Computed values

We ran r2SCAN meta-GGA on thallium tetrathiophosphate (Tl3PS4) (Pnma) and found that its lattice constant a is 8.908 Å, its b is 10.944 Å and its unit-cell edge length c is 9.103 Å. In the lab, it shows a = 8.733, b = 10.849, c = 8.959 Å (diffraction, on the paper's own axes). When K3Ta2AsS11 (Cc) is calculated with optB86b-vdW, the lattice constant a is 14.310 Å, the b is 12.387 Å, the unit-cell edge length c is 9.451 Å and the lattice parameter β is 100.13 degrees.